According to r²SCAN+rVV10, BaCaBiI (R-3m) has an electron DOS mass mde of 1.3 mₑ, a 300 K effective density of conduction-band states NC of 3.6e+19 cm^-3, a gap to the next-higher conduction band of 0.52 eV, an effective hole mass of 5.4 mₑ, a density-of-states mass md* for holes of 9.1 mₑ and an effective density of states at the valence band edge at 300 K of 6.9e+20 cm^-3.

According to r²SCAN+rVV10 shifted to the HSE06 gap, Cs4US4 (I-42m) has a threshold energy for direct absorption of 1 per micrometer of 2.98 eV, a calculated absorption onset energy minus bandgap of 0.03 eV, a threshold energy for direct absorption of 10 per micrometer of 4.49 eV, an absorption coefficient at 589 nm from direct transitions of 0.00 per μm and an ideal solar cell efficiency for a 0.5 μm thick absorber with direct absorption only of 1.6 %.

At the r2SCAN meta-GGA level, D022 NbNi3 shows a reflectivity at 450 nm of 63 %, a reflectivity at 550 nm of 61 %, a reflectivity at 633 nm of 59 % and a reflectivity at 650 nm of 58 %.

At the r²SCAN+rVV10 level, Ta(110) on Li-ended LiAlO2(101) (γ-LiAlO2 structure) shows a film–substrate separation of 1.95 Å.

At the r²SCAN+U level, Sr6Co4O13 (C2/m) shows a calculated band-gap energy of 0.9 eV.

At the HSE06 hybrid DFT level, Cd2RhO4 (Pbam) shows a calculated band-gap energy of 0.8 eV.

At the HSE06 + spin-orbit coupling level, In0.75Ga0.25As0.5625P0.4375/InP on InP(001) shows a conduction-band edge of InP above that of In0.75Ga0.25As0.5625P0.4375 of 0.214 eV, a valence-band edge of In0.75Ga0.25As0.5625P0.4375 above that of InP of 0.277 eV, a calculated bandgap of In0.75Ga0.25As0.5625P0.4375 of 0.894 eV and a calculated bandgap of InP of 1.384 eV.

At the r2SCAN meta-GGA level, La3AgSiSe7 (P63) (at 600 K) shows a median heat-carrier MFP of 12 nm, a v_median of heat-carrying phonons of 2.0 km/s and a median phonon lifetime (heat-carrying modes) of 6.3 ps.

At the r2SCAN meta-GGA level, Na3Mg(CO3)2Cl (Fd-3) shows a maximum phonon frequency of 1572 1/cm, a phonon band centre of 470 1/cm, a Debye temperature θD from the average phonon frequency of 902 K, a largest frequency gap in the phonon band structure of 311 1/cm, a zero-point energy of 87.4 meV per atom and a constant-volume specific heat capacity at 298 K of 0.910 J g⁻¹ K⁻¹.

According to r²SCAN+U, MnO (Pbca) has a formation energy of -1.9 eV atom⁻¹. When MnO (Fm-3m) is measured, the formation enthalpy is -385.2 kJ/mol, or -1.996 eV/atom (powder, tabulated thermochemical value).

According to r2SCAN meta-GGA, the point defect V_S^{×} in Mo3S4 (P-1) (site 2i at 0.06 0.77 0.98, S-rich) has a formation energy before geometry optimization of 3.50 eV and a change in total magnetic moment of 0.1 μB.

According to PBEsol+DMFT, Hf5Rh4Zn (P4/mmm) has a calculated band-gap energy of 0.0 eV.

At the r2SCAN meta-GGA level, Eu2Sc2Sn2O (I4/mmm) shows a reflectivity at 450 nm of 37 %, a reflectivity at 550 nm of 42 %, a reflectivity at 633 nm of 41 % and a reflectivity at 650 nm of 43 %.

At the r²SCAN+U and HSE06 level, MnZrF6 (R-3) shows a highest LO frequency of the IR-active modes of 635 1/cm.

At the DFT-LDA level, Pb2Sn2S3Te (Cm) shows a volume of 26 Å³/atom.

At the r²SCAN+rVV10 level, Tl2InGaI4 (P2/m) shows an electron DOS mass mde of 0.39 mₑ, a 300 K effective density of conduction-band states NC of 6e+18 cm^-3, a gap to the next-higher conduction band of 0.01 eV, an effective hole mass of 0.30 mₑ, a density-of-states mass md* for holes of 0.36 mₑ and an effective density of states at the valence band edge at 300 K of 5.4e+18 cm^-3.

At the r²SCAN+rVV10 level, AgSbP2S6 (P-1) (remark: without LO-TO splitting) shows a highest phonon wavenumber at q = 0 (without LO–TO splitting) of 619 1/cm.

At the r²SCAN+rVV10 level, MgCdMnTe3 (P3m1) shows a net magnetic moment μ of 0.0 Bohr magnetons per atom.

At the PBE0 level, rock-salt SrS (Fm-3m) shows a static εr of 11. As measured, SrS (Fm-3m) has a static permittivity of 9.4.

At the HSE06 hybrid DFT level, Cl on S's site next to a vacancy of Zn in zinc-blende ZnS (F-43m) (remark: the host may rearrange around Cl_S–v_Zn(+1); shallow levels aren't counted) shows a max. stable charge state of 1 e.

At the HSE06 with r²SCAN's spin-orbit shift level, the WSeS/Mo0.5W0.5S2 vdW heterojunction shows a calculated bandgap of Mo0.5W0.5S2 of 2.05 eV and a calculated bandgap of WSeS of 1.90 eV.

According to DD-RSH-CAM, the point defect C_O in TiO2-II (Pbcn) (remark: further charges may be stable) has a transition level (4+/3+) above Ev of 3.29 eV, a transition level (4+/3+) below Ec of 1.59 eV, a triple donor level (3+/2+) above Ev of 3.42 eV, a triple donor level (3+/2+) below Ec of 1.46 eV, a transition level (2+/2-) above Ev of 3.49 eV and a transition level (2+/2-) below Ec of 1.39 eV.

According to r2SCAN meta-GGA, the H_i–Si_Y center in C-type Y2O3 has a binding energy of the complex for (Si_Y-H_i)^{••} formed from Si_Y^{•} + H_i^{•} (> 0 is attractive) of 0.38 eV and a binding energy of the complex for (Si_Y-H_i)^{×} formed from Si_Y^{•} + H_i′ (> 0 is attractive) of 0.18 eV.

According to r²SCAN with HSE06 band edges, the point defect Ga_La in NaLaGa4S8 (Fddd) (site 8b at 0.12 0.12 0.62) (remark: further charges may be stable) has an E_ZPL (hole capture, initial charge -1) of 1.77 eV, a relaxation energy for hole capture in charge state -1 of 0.76 eV, an average vibrational quantum for hole capture by a center of charge -1 of 18 meV, a Huang–Rhys factor S (lower bound, hole capture, q = -1) of 42.7, a classical activation barrier to radiationless hole capture at a centre of charge -1 of 0.34 eV and a peak photon energy emitted if hole capture by the -1 charge state is radiative of 1.01 eV.